Computed values

[r2SCAN+U] orthorhombic K5NpF9 in Cmc21: total magnetic moment per atom = 0.2 μB per atom
[r2SCAN meta-GGA] hexagonal Li2MgTi3Sb2Te3 in P63mc: total magnetic moment per atom = 0.0 μB per atom
[DFT-LDA] L10 FeNi: total magnetic moment per atom = 1.5 μB per atom; vs lab value: FeNi (alloy, Fm-3m): saturation moment per atom 1.64 μB (magnetic induction)
[r2SCAN meta-GGA] orthorhombic V3Mn4Ge in Pmmm: total magnetic moment per atom = 0.6 μB per atom
[r2SCAN+U] K2MgNiF6 in Fm-3m: total magnetic moment per atom = 0.0 μB per atom
[r2SCAN meta-GGA] tetragonal CaAlN in P4/nmm: total magnetic moment per atom = 0.0 μB per atom
[r2SCAN+rVV10] Ho3Er2Se6 in C2/m (remark: 4f moments left out): total magnetic moment per atom = 0.0 μB per atom
[r2SCAN meta-GGA] tetragonal BaSr9Ca2 in P4/mmm: total magnetic moment per atom = 0.2 μB per atom